Computed values

- CaSb2O4 [C2/m]: DFT (r2SCAN) volume 17 A^3/atom
- AuPuBr$_4$ [C2/c]: r2SCAN+rVV10 volume 33 A^3/atom
- Bi$_2$Mn$_3$O$_9$ [I23]: r2SCAN+U volume 12 A^3/atom
- ZnAl [P6$_3$/mmc]: DFT (r2SCAN) volume 15 A^3/atom
- TbCu2Ga2 [P4/nmm]: DFT (r2SCAN) volume 17 A^3/atom
- FeS (iron monosulfide) [P4/nmm]: DFT (LDA) volume 15 A^3/atom [experimental value: volume 16.98 Å³/atom (diffraction)]
- Cd$_5$S$_2$Te$_3$ [I$\bar{4}$m2]: PBEsol+D3(BJ) volume 29 A^3/atom
- CsV3Se3 [P21/m]: r2SCAN+D4 volume 25 A^3/atom